Simulation summary

| compound | symmetry | system | method | remark | highest zone-center phonon [cm-1] | measured |
|---|---|---|---|---|---|---|
| LaCeTaO6 (lanthanum cerium tantalum oxide) | #150 | - | r2SCAN meta-GGA | without LO-TO splitting | 748 | - |
| delafossite CuScO2 | #166 | external pressure of 2.5 GPa | DFT (PBEsol) | without LO-TO splitting | 706 | - |
| WTeSe | #62 | - | r2SCAN meta-GGA | without LO-TO splitting | 282 | - |
| CsCl-type RbBr | Pm-3m | - | DFT (PBE) | without LO-TO splitting | 62 | RbBr (Fm-3m): highest zone-centre phonon 88 cm⁻¹ (film, far-infrared transmission) |
| silver iodide | #194 | - | r2SCAN+rVV10 | without LO-TO splitting | 109 | AgI (P63mc): highest zone-centre phonon 112 cm⁻¹ (nanostructure, Raman scattering) |
| MgZn2O3 (magnesium zinc oxide) | #119 | under biaxial strain of +1% in the (100) plane | DFT (PBEsol) | without LO-TO splitting | 574 | - |
| TaHfN (tantalum hafnium nitride) | #129 | - | PET-OMAD-S (machine-learned potential) | without LO-TO splitting | 494 | - |
| TaNbN | P4/nmm | - | DFT (PBEsol) | without LO-TO splitting | 592 | - |